r2SCAN+U predicts that rhombohedral LaCr3(BO3)4 in R32 has a 50 K vibrational entropy of 12 J/(mol K), a 100 K vibrational entropy of 54 J/(mol K), a 200 K vibrational entropy of 166 J/(mol K), a 298 K vibrational entropy of 274 J/(mol K), a 600 K vibrational entropy of 530 J/(mol K) and a 1000 K vibrational entropy of 758 J/(mol K).
r2SCAN gives monoclinic gold tin antimonide (Au5SnSb2) in P21/m an energy above the hull (EAH) of 42 meV atom⁻¹, an atomization energy per atom of 3.20 eV atom⁻¹, a density of states at the Fermi level of 0.35 per eV per atom, a band-structure Sommerfeld coefficient γ_band of 6.56 mJ/(mol K²), a calculated density of 12.51 g/cm³ and a formation energy per atom including spin-orbit coupling of -0.011 eV atom⁻¹.
PBEsol gives W2MoCr in Fm-3m a lowest zone-center optical phonon frequency (negative if imaginary) of 169.1 1/cm, an orientation-averaged linear thermal expansion coefficient α_L(300 K) of 5.038 10⁻⁶/K, a macroscopic Grüneisen parameter at 300 K of 1.697, a C_p at 300 K of 94.28 J/(mol K) and an absolute entropy at 298.15 K of 116.20 J/(mol K).
r2SCAN+rVV10 predicts that orthorhombic La4GeBiN in Cmcm has an energy above the hull (EAH) of 81 meV atom⁻¹, an atomization energy per atom of 5.16 eV atom⁻¹, a density of states at the Fermi level of 0.51 per eV per atom, a band-structure Sommerfeld coefficient γ_band of 8.47 mJ/(mol K²), a calculated density of 6.96 g/cm³ and a formation energy per atom including spin-orbit coupling of -1.108 eV atom⁻¹.
PBEsol predicts that rock-salt LaP has an orientation-averaged linear thermal expansion coefficient α_L(300 K) of 9.127 10⁻⁶/K, a macroscopic Grüneisen parameter at 300 K of 1.456, a C_p at 300 K of 47.80 J/(mol K) and an absolute entropy at 298.15 K of 66.50 J/(mol K). When it is measured, the heat capacity is 44.36 J/(mol K) (single crystal, 300 K, relaxation calorimetry).
r2SCAN predicts that tetragonal intermetallic CaZrPd6 in P4/mmm has an energy above the hull (EAH) of 5 meV atom⁻¹, an atomization energy per atom of 4.76 eV atom⁻¹, a density of states at the Fermi level of 0.39 per eV per atom, a band-structure Sommerfeld coefficient γ_band of 7.36 mJ/(mol K²) and a calculated density of 9.66 g/cm³.
r2SCAN gives hexagonal intermetallic Y3Mg3Cu2Ag in P-62m an energy above the hull (EAH) of 9 meV atom⁻¹, an atomization energy per atom of 3.35 eV atom⁻¹, a density of states at the Fermi level of 0.81 per eV per atom, a band-structure Sommerfeld coefficient γ_band of 17.28 mJ/(mol K²) and a calculated density of 4.80 g/cm³.
r2SCAN+rVV10 predicts that 2H-MoTe2 in P63/mmc has a 50 K vibrational entropy of 12.0 J/(mol K), a 100 K vibrational entropy of 37.2 J/(mol K), a 200 K vibrational entropy of 77.7 J/(mol K), a 298 K vibrational entropy of 105.3 J/(mol K), a 600 K vibrational entropy of 156.0 J/(mol K) and a 1000 K vibrational entropy of 193.8 J/(mol K). When it is measured, the standard entropy is 115.27 J/(mol K).
r2SCAN predicts that tetragonal intermetallic NbPd9Zn2 in P4/mmm has an energy above the hull (EAH) of 36 meV atom⁻¹, an atomization energy per atom of 4.25 eV atom⁻¹, a density of states at the Fermi level of 0.69 per eV per atom, a band-structure Sommerfeld coefficient γ_band of 19.6 mJ/(mol K²) and a calculated density of 11.04 g/cm³.
PET-MAD, harmonic, at constant volume, on a structure that the potential relaxed and DFT didn't predicts that BiZn2RhO5 in Cmcm has a MLIP harmonic C_V(298 K) of 180.0 J/(mol K).
PBEsol+DMFT predicts that Ti2FeCo in P4/mmm (on the lattice of Ti2FeIr) has an electronic heat capacity coefficient of 15.832 mJ/(mol K²).
r2SCAN predicts that rhombohedral SrTi4(AsO4)6 in R-3 has a 50 K vibrational entropy of 56 J/(mol K), a 100 K vibrational entropy of 178 J/(mol K), a 200 K vibrational entropy of 438 J/(mol K), a 298 K vibrational entropy of 662 J/(mol K), a 600 K vibrational entropy of 1162 J/(mol K) and a 1000 K vibrational entropy of 1578 J/(mol K).
r2SCAN, harmonic predicts that tetragonal Mg2SeS in P-4m2 has a high-to-low edge ratio of the lowest-lying vibrational band gap at the r2SCAN level (1 if no gap opens) of 1.16, a zero-point energy (r2SCAN) of 40.8 meV atom⁻¹ and a S_vib(298 K, r2SCAN) of 114.4 J/(mol K).
PBEsol+DMFT gives orthorhombic intermetallic Rh2CdHg3 in Cmmm an electronic heat capacity coefficient of 5.220 mJ/(mol K²).
r2SCAN+rVV10, harmonic, at constant volume predicts that trigonal In4AsSe in P-3m1 has a r2SCAN harmonic phonon heat capacity at 298 K of 147.0 J/(mol K).
r2SCAN predicts that perovskite LaLuO3 has an equilibrium volume at 300 K of 14.77 A^3/atom, a mass density at 300 K of 8.14 g/cm³, a bulk modulus K_0 in the static approximation of 154 GPa, a 0 K bulk modulus of 151 GPa, a 300 K bulk modulus of 149 GPa and an isobaric heat capacity at 300 K of 106.5 J/(mol K).
r2SCAN predicts that tetragonal silver zinc gallium sulfide (Ag2ZnGaS4) in I-4 has an energy above the hull (EAH) of 68 meV atom⁻¹, an atomization energy per atom of 3.25 eV atom⁻¹, a density of states at the Fermi level of 0.70 per eV per atom, a band-structure Sommerfeld coefficient γ_band of 13.20 mJ/(mol K²) and a calculated density of 4.67 g/cm³.
r2SCAN predicts that tetragonal uranium ruthenium platinum silicide (U2RuPt3Si4) in P-4m2 has an energy above the hull (EAH) of 0.0 meV atom⁻¹, an atomization energy per atom of 6.25 eV atom⁻¹, a density of states at the Fermi level of 0.32 per eV per atom, a band-structure Sommerfeld coefficient γ_band of 7.4 mJ/(mol K²), a calculated density of 12.34 g/cm³ and a formation energy per atom including spin-orbit coupling of -0.952 eV atom⁻¹.
PET-OMat, harmonic, at constant volume, on a structure that the potential relaxed and DFT didn't gives orthorhombic barium chromium ruthenium oxide (BaCr2RuO6) in Cmcm a MLIP harmonic C_V(298 K) of 195 J/(mol K).
r2SCAN gives D03 FeCo3 an isobaric heat capacity at 300 K of 94.8 J/(mol K), a heat capacity per unit mass at 300 K of 0.408 J/(g K) and a molar electronic heat capacity C_e of 2.4 J/(mol K).
PET-MAD, by thermodynamic integration gives trigonal lithium zinc scandium sulfide (LiZn2ScS4) in P3m1 a uMLIP-predicted melting point of 1307 K, a heat of fusion by a universal potential of 114.4 kJ/mol and a relative volume change upon melting from a universal machine-learning interatomic potential of 7.9 %.
PBEsol+DMFT predicts that cubic intermetallic TiFe4Ir in F-43m (-1.2% [001] uniaxial strain) has an electronic heat capacity coefficient of 110.22 mJ/(mol K²).
PBEsol gives orthorhombic hafnium lutetium boride (HfLuB4) in Pmmm a lowest zone-center optical phonon frequency (negative if imaginary) of 158.6 1/cm, an orientation-averaged linear thermal expansion coefficient α_L(300 K) of 5.265 10⁻⁶/K, a macroscopic Grüneisen parameter at 300 K of 1.308, a C_p at 300 K of 101.22 J/(mol K) and an absolute entropy at 298.15 K of 90.48 J/(mol K).
r2SCAN gives BaMn2As2 in I4/mmm a 50 K vibrational entropy of 25.5 J/(mol K), a 100 K vibrational entropy of 72.0 J/(mol K), a 200 K vibrational entropy of 142.5 J/(mol K), a 298 K vibrational entropy of 189.0 J/(mol K), a 600 K vibrational entropy of 274.0 J/(mol K) and a 1000 K vibrational entropy of 337.0 J/(mol K).